## In4P2BiSb (Pmm2)
AM05 results
average volume per atom: 30.7 Å³ per atom

## Ni5Ru4 (I4/mmm), lattice fixed to that of Fe4Ni5
DFT (r2SCAN) results
mean nearest-neighbour (NN) spacing: 2.483 Å
⟨d_NN⟩ (Ru site, 12-fold coordination): 2.517 Å

## Sc2Te3 (R-3)
r2SCAN+rVV10 results
highest lattice vibrational frequency: 281 cm-1
centroid of the phonon DOS: 136 cm-1
Debye characteristic temperature from the first moment of the phonon spectrum: 260 K
width of the largest phonon bandgap: 19 cm-1
zero-point energy (ZPE): 25.2 meV atom⁻¹
specific isochoric heat capacity c_v at T = 298 K: 0.253 J/g·K

## TaZrCrC3 (Imm2)
hybrid DFT (HSE06) results
calculated E_g: 0.00 eV

## SbF5 (C2/c), 121Sb Mössbauer spectrum
r2SCAN+rVV10 results
isomeric shift of Sb referred to InSb: 9.05 mm/s
Mössbauer quadrupole coupling of antimony: -14.72 mm/s
V_zz at the Sb nucleus: 33.6 ×10²¹ V/m²
Sb-site field-gradient asymmetry parameter: 0.01

## C4H8Cl3MoO2 (P-1)
r2SCAN+rVV10 results
C45: -0.7 GPa
C46: 1.0 GPa
C56: 1.2 GPa

## CoGdSi3(1 0 0) surface (I4mm), CoGdSi3-terminated, with CoGdSi3 beneath
DFT (r2SCAN) results
surface energy σ: 1.36 J m-2

## Pt6PdMg2 (P42/mnm)
DFT (r2SCAN) results
partial DOS of Pd 4d states at E_F per eV and Pd atom: 0.63
partial DOS of Pt 5d states at E_F per eV and Pt atom: 0.56

## Fe17O18 (P-1)
r2SCAN+U+rVV10 results
formation energy per atom: -1.47 eV atom⁻¹

## Ba3IrC3N3 (P63/m), temp. 300 K
DFT (r2SCAN) results
lattice thermal conductivity along the a axis: 1.5 W m-1 K-1
lattice thermal conductivity along the b axis: 1.5 W m-1 K-1

## Au3Cr (Pmmn)
DFT (r2SCAN) results
DOS at the Fermi level: 0.27 per eV per atom

## rock-salt SnSb (Fm-3m), (111) surface, ending in half a plane of Sn over Sb
r2SCAN+rVV10 results
surface relaxation Δz of the outer Sn atoms (relative to the slab center, outward positive): -0.09 Å

## Ga2Cu3Pd4 (P-3m1)
DFT (r2SCAN) results
nearest-neighbour bond length d(Cu–Ga): 2.49 Å
nearest-neighbour bond length d(Pd–Ga): 2.56 Å
nearest-neighbour bond length d(Pd–Cu): 2.57 Å

## 3R-GaSe
HSE06+D3 results
net spin moment: 0.00 μB per atom

## PbGaNpO5 (C2/c)
DFT (r2SCAN) results
convex hull distance ΔE_hull: 63 meV atom⁻¹
atomisation energy per atom: 5.41 eV atom⁻¹
calculated density: 7.95 g cm⁻³
E_form (SOC): -2.355 eV atom⁻¹

## BeZnSi2As4 (I-4)
DFT (PBEsol) results
lowest zone-center optical phonon frequency (negative if imaginary): 91.44 cm-1

## beta-GaS, point defect O_{S}, in the growth limit that most favours this defect
r2SCAN+rVV10 with HSE06 band edges results
defect formation energy of the 0 charge state for E_F at the valence band edge: 0.70 eV
defect formation energy of the -1 charge state for E_F at the valence band edge: 3.18 eV
defect formation energy of the -2 charge state for E_F at the valence band edge: 5.70 eV

## BiDy3Tl4S8 (R-3m)
r2SCAN+rVV10 results
m_h* (ab plane): 0.59 mₑ
m_h* along c: 0.23 mₑ

## Y5Pt (C2/m)
DFT (r2SCAN) results
Weiss constant θ: 321 K

## Al12Ac(0 0 1) surface (I4/mmm)
DFT (r2SCAN) results
electron work function: 4.04 eV

## ZrCu2TeSeS (C2/m)
DFT (r2SCAN) results
nearest-neighbour bond length d(Cu–S): 2.27 Å
nearest-neighbour bond length d(Cu–Se): 2.38 Å
nearest-neighbour bond length d(Zr–S): 2.42 Å
nearest-neighbour bond length d(Cu–Te): 2.64 Å

## TiGe2(010) deposited on HfS2(0001)
r2SCAN+rVV10 with HSE06 band edges results
remark: this method failed a lab check: a barrier's change between two metals on one substrate
φ_Bn: 0.25 eV
φ_Bp: 1.60 eV

## Cd4MgTe5 (I-4m2), point defect Cd_{i}
r2SCAN+rVV10 with HSE06 band edges results
remark: further charges may be stable
(+1/+2) charge transition level above the VBM: 1.44 eV
(+1/+2) charge transition level below the CBM: 0.42 eV
(0/+1) charge transition level above the VBM: 1.61 eV
donor ionization energy (0/+1): 0.25 eV

## IrHf2Mg (Fm-3m)
optB88-vdW results
average volume per atom: 18.7 Å³ per atom

## Ba/SiGe(001) stack
r2SCAN with HSE06 band edges results
φ_Bn: 0.507 eV
φ_Bp: 0.528 eV

## Mg5Pd2In5 (C2/m)
DFT (r2SCAN) results
avg. Bader charge (Mg): 1.47 e
avg. Bader charge (Pd): -1.83 e
avg. Bader charge (In): -0.74 e

## Th8Al4H11 (P-42m)
DFT (r2SCAN) results
calculated band gap including spin-orbit coupling: 0.00 eV

## GaAuLa (Imm2)
DFT (r2SCAN) results
interband contribution to ε_2 at 0.5 eV: 37
interband contribution to ε_2 at 0.75 eV: 46
interband contribution to ε_2 at 1 eV: 30
interband contribution to ε_2 at 1.25 eV: 27
interband contribution to ε_2 at 1.5 eV: 27
interband contribution to ε_2 at 2 eV: 20

## YAlSi (P-62m)
DFT (PBEsol) results
average volume per atom: 19.0 Å³ per atom
measured: YAlSi (Cmcm): volume = 19.57 Å³/atom (diffraction)

## LiPd2Ca2 (Immm)
hybrid DFT (HSE06) results
lowest zone-center optical phonon frequency (negative if imaginary): 94.23 cm-1

## Gd3Cu2CmO8 (P4mm)
r2SCAN+U results
calculated E_g: 0.08 eV

## Cu2UP2 (P-3m1)
DFT (r2SCAN) results
interband contribution to ε_2 at 3 eV: 12
interband contribution to ε_2 at 5 eV: 10